DFT results

[DFT (PBE)] Ni3La7 in P63mc: density = 6.65 g/cm³, energy above competing phases = -14 meV/atom, cohesive energy = 4.62 eV/atom, states at Fermi level = 1.10 per eV per atom
[DFT (PBEsol)] Al4P3Sb in R3m: elastic Debye temperature = 416.2 K
[DFT (r2SCAN)] La4Bi2O10SSe2 in Pc: density = 6.40 g/cm³, cohesive energy = 5.54 eV/atom
[r2SCAN+rVV10] Ru2Li2KP2 in I4/mmm: largest atomic moment = 0.06 μB, magnetisation = 0.06 T, size of the spin polarisation at Fermi level = 48 %
[DFT (PBE)] SnSiO4 in P2, ε_biax = +2% in the (001) plane, all other strains zero: electron effective mass = 0.55 m_e
[DFT (r2SCAN)] AlAg2Ti in P4mm, in the unit cell of TiCu2Al: resistivity from phonons at 300 K (in the basal plane) = 12.57 μΩ cm, resistivity from phonons at 300 K (along c) = 16.07 μΩ cm, electron-phonon coupling constant λ = 0.339, electrons' mean free path at 300 K = 8.924 nm
[r2SCAN+rVV10] (110)-oriented PdTl2Se2 surface in Cmmm: work function = 4.14 eV
[isotropic Eliashberg theory in r2SCAN] Rh3YH in Pm-3m: superconducting temperature by isotropic Eliashberg theory in r2SCAN = 2.2 K
[PET-OMAD-S (machine-learned potential)] ilmenite-type magnesium metagermanate, P = 8 GPa (remark: without LO-TO splitting): highest zone-center phonon = 725 cm-1 [experiment: MgGeO3 (R-3) at ambient pressure: highest zone-centre phonon 722 cm⁻¹ (powder, Raman and infrared spectroscopy)]
[DFT (PBE)] antifluorite Na2Se in Fm-3m, +3% biaxial strain in the (001) plane, other dimensions held: energy relative to the unstrained cell = 6.779 meV/atom, mean in-plane stress, positive in tension = 1.579 GPa
[DFT (r2SCAN)] Cd2Au4Ba in I4/mcm: volume = 23.2 Å³/atom
[DFT (r2SCAN)] PdCo in P3m1: calculated band gap = 0.00 eV [experiment: Pd0.5Co0.5 (alloy): band gap 0 eV (metallic, no gap)]
[DFT (r2SCAN)] Zn23Tm6 in Fm-3m: volume = 16.6 Å³/atom
[DFT (PBE)] wurtzite GaN in P63mc: volume = 12.2 Å³/atom [experiment: volume 11.52 Å³/atom (diffraction)]
[DFT (r2SCAN)] SnGe2N4 in Fd-3m: electronic permittivity = 6.88, lowest optical vibration at Γ = 162 cm⁻¹, highest vibration at Γ, with the longitudinal shift = 850 cm⁻¹
[the Bethe-Salpeter equation (on r2SCAN's bands)] PaBiRb2O6 in Fm-3m: binding energy of the lowest singlet exciton by the Bethe-Salpeter equation = 0.403 eV, height of the lowest singlet exciton above the lowest triplet = 147.4 meV
[DFT (r2SCAN)] ZrHf3N4 in P-6m2: lowest optical phonon at the zone centre (negative if imaginary) = 92.27 cm⁻¹
[DFT (r2SCAN)] dichromium pentoxide in C2/c: density = 3.51 g/cm³, cohesive energy = 4.89 eV/atom, states at Fermi level = 0.065 per eV per atom
[DFT (r2SCAN)] lithium permanganate in Cmcm: static dielectric constant = 7.8
[r2SCAN+rVV10] calcium hydride iodide in P4/nmm: density = 3.97 g/cm³, energy above competing phases = -33 meV/atom, cohesive energy = 3.31 eV/atom [experiment: density 3.76 g/cm³ (PbFCl type)]
[DFT (PBEsol)] (11-20)-oriented WC-type tantalum carbide surface in P-6m2, thickness t = 7.6 Å: surface energy = 2.82 J/m2 [experiment: TaC (phase not stated): mean surface energy 1.29 J/m² (1373 K)]
[DFT (PBEsol)] Ta2CaPbO6 in P4/mmm, P = 8 GPa: calculated band gap = 0.00 eV
[r2SCAN, for the best-conducting or the mean polarisation] SrPt2Al2 in P4/nmm: energy of the lowest plasmon for the best-conducting or the mean polarisation = 12.09 eV
[DFT (LDA)] SnGe in F-43m: volume = 27.6 Å³/atom